Simulation summary

TiW4 (space group #12) was studied in DFT-r2SCAN, where its magnetic moment per atom equals 0.0 Bohr magnetons per atom.
YNbB4 (space group #191) was studied in r2SCAN+rVV10, where its magnetic moment per atom equals 0.0 Bohr magnetons per atom.
UCoAl (space group #189) was studied in optB86b-vdW, where its magnetic moment per atom equals 0.3 Bohr magnetons per atom.
CrMg2AuN (space group #123) was studied in DFT-PBEsol (remark: not the ground state), where its magnetic moment per atom equals 0.5 Bohr magnetons per atom.
Within r2SCAN+rVV10, CoNbTe2 (space group #14) is found to have a magnetic moment per atom of 0.0 Bohr magnetons per atom.
Within r2SCAN+rVV10, KBaInP2 (space group Pbcm) is found to have a magnetic moment per atom of 0.0 Bohr magnetons per atom.
Within MGGAC, Sc2MnNi3 (space group #65) is found to have a magnetic moment per atom of 0.8 Bohr magnetons per atom.
Measurements on unstrained MnPt3 (Pm-3m) find a saturation moment per atom of 1.01 μB. Within DFT-HSE06, L12 MnPt3 ((111)-plane biaxial strain: +2%, cell clamped out of plane) is found to have a magnetic moment per atom of 1.3 Bohr magnetons per atom.